crystal & space group & system & theory & remark & result & measured \\
\hline
tetragonal Ta$_{2}$VPtN & P4/mmm & - & r²SCAN & - & real part of the dielectric constant at a wavelength of 633 nm 6.8; dielectric loss factor ε″ at 633 nm wavelength 22 & - \\
MgAu6 & P4/mmm & - & r²SCAN & - & resistivity × MFP, worst axis 14.2 ×10⁻¹⁶ Ω m² & - \\
monoclinic RuRhTe$_{4}$ & P2$_{1}$/c & (001) surface, 12.8 Å thick film & vdW-DF3-opt1 & - & vacuum work function 4.74 eV & - \\
rhombohedral CuBiS$_{2}$ & R-3m & - & GGA-PBEsol & - & ΔE$_{f}$ -0.22 eV/atom & CuBiS2 (Pnma): formation enthalpy -138.2 kJ/mol (298 K, EMF) \\
aluminum(100) on top of antimony trisulfide (100) & - & - & r²SCAN+rVV10 with HSE06 band edges & this method failed a lab check: a barrier's change between two metals on one substrate & barrier height Φ$_{Bn}$ 0.45 eV; barrier height Φ$_{Bp}$ 1.34 eV & - \\
monoclinic C$_{3}$H$_{3}$BrN$_{2}$ & P2$_{1}$/c & - & r²SCAN+rVV10 & - & energy separation between the two highest valence bands 0.00 eV & - \\
monoclinic BaCa$_{5}$Te$_{6}$ & C2/m & - & r²SCAN+rVV10 shifted to the HSE06 gap & - & calculated optical absorption onset relative to E$_{g}$ 0.88 eV; direct-transition absorption onset at α = 10 × 10⁴ cm⁻¹ 3.36 eV; linear absorption coefficient (direct transitions, 589 nm) 0.00 per μm; ideal solar conversion efficiency of a 0.5 micron thick PV cell without phonon-assisted absorption 2.6 % & - \\
Pt & - & -2.4% uniaxial strain parallel to [001] & r²SCAN & - & calculated band-gap energy 0.00 eV & unstrained Pt (Fm-3m): band gap 0 eV (a metal, no gap) \\
orthorhombic K$_{2}$GeAs$_{2}$ & Ibam & Ba$_{K}$, under the most favorable growth conditions for the defect & r²SCAN+rVV10 with HSE06 band edges & - & defect formation energy at the valence band maximum (q = +1) -0.20 eV; defect formation energy at the valence band maximum (q = 0) 1.22 eV & - \\
orthorhombic PtSe$_{2}$ & Pbca & - & r²SCAN+rVV10 & - & calculated smallest direct gap including spin–orbit coupling (SOC) 1.07 eV & - \\
orthorhombic MgZn$_{2}$Se$_{3}$ & Pmn2$_{1}$ & - & GGA-PBEsol & - & min. optical phonon freq. at Γ (imag. as negative) 41.64 cm^-1; mean clamped-ion dielectric constant 6.397; orientation-averaged phonon thermal conductivity at 300 K 10.66 W/mK; orientation-averaged phonon thermal conductivity at 300 K for isotopically pure material 11.05 W/mK; long-wavelength refractive index n$_{∞}$ averaged over polarisation directions 2.529 & MgZn2Se3 (alloy, P63mc): thermal conductivity 2.287 W/(m K) (295 K, photopyroelectric calorimetry) \\
monoclinic ZrSnF$_{6}$ & P2/c & Al$_{Zr}$ & r²SCAN+rVV10 with HSE06 band edges & further charges may be stable & 0–0 transition energy for electron capture starting from charge state 0 3.47 eV; reorganization energy for electron capture by the q = 0 defect 1.69 eV; mean energy of the phonons coupled to electron capture by a center of charge 0 53 meV; lower limit on the Huang–Rhys factor for electron capture by a center of charge 0 31.6; classical barrier for nonradiative electron capture in the 0 charge state 0.47 eV; peak emission energy E$_{em}$ for electron capture at charge 0 (if radiative) 1.78 eV & - \\
orthorhombic Zn$_{5}$Te$_{4}$S & Imm2 & - & r²SCAN+rVV10 & - & ΔE$_{f}$ -0.59 eV/atom & - \\
disilicon dinitride oxide (110)/rhombohedral gallium oxide (01-12) & - & - & r²SCAN+rVV10 & - & work of separation (WoS) 3.00 J/m2; shortest nearest-neighbour distance across the interface 1.67 Å; interfacial dipole shift 0.82 eV & - \\
BeMn2F6 & I41/acd & - & r²SCAN+U & - & mass density 4.11 g/cm^3; ΔE vs. competing phases 46 meV atom⁻¹ & - \\
trigonal In$_{4}$Al$_{2}$P$_{3}$Sb$_{3}$ & P3m1 & -1.6% uniaxial strain parallel to [11-20] & MACE-MPA-0 (machine-learned potential) & - & atomic volume 28.9 A^3/atom & - \\
orthorhombic BiMg$_{2}$O$_{4}$ & P222$_{1}$ & - & r²SCAN & - & mass density 6.00 g/cm^3; ΔE vs. competing phases 95 meV atom⁻¹; E$_{coh}$ per atom 4.52 eV/atom & - \\
monoclinic SiTe & C2 & - & r²SCAN+rVV10 & - & minimum Si–Si interatomic distance 2.37 Å; shortest Si–Te distance 2.53 Å & - \\
orthorhombic Cs$_{3}$Au$_{2}$F & Cmcm & - & r²SCAN & - & energy above the convex hull 50 meV atom⁻¹; E$_{coh}$ per atom 2.78 eV/atom; mass density 5.64 g/cm^3; ΔH$_{f}$ (incl. SOC) -1.105 eV/atom & - \\
cubic Cs$_{2}$GaCrF$_{6}$ & Fm-3m & - & r²SCAN+U & - & magnetic moment per atom 0.00 Bohr magnetons per atom & - \\
Zr3Mn4Ge4 & Immm & - & r²SCAN & - & atomic volume 16.7 A^3/atom & - \\
monoclinic LiAc$_{2}$NbO$_{6}$ & P2$_{1}$/c & - & r²SCAN & - & atomic volume 13.4 A^3/atom & - \\
rhombohedral NaErS$_{2}$ & R-3m & positive charge carriers (holes) & r²SCAN with spin–orbit coupling & - & absolute Seebeck coefficient S(T = 600 K) at doping level N = 1e+18 cm⁻³ 674 uV/K; absolute Seebeck coefficient S(T = 600 K) at doping level N = 1e+19 cm⁻³ 477 uV/K; absolute Seebeck coefficient S(T = 600 K) at doping level N = 1e+20 cm⁻³ 291 uV/K; absolute Seebeck coefficient S(T = 600 K) at doping level N = 1e+21 cm⁻³ 143 uV/K & - \\
Sc$_{3}$RuC$_{4}$/zinc oxide (10-10) Schottky junction & - & - & r²SCAN with HSE06 band edges & this method failed its lab check & barrier height Φ$_{Bn}$ -0.22 eV; barrier height Φ$_{Bp}$ 2.72 eV & - \\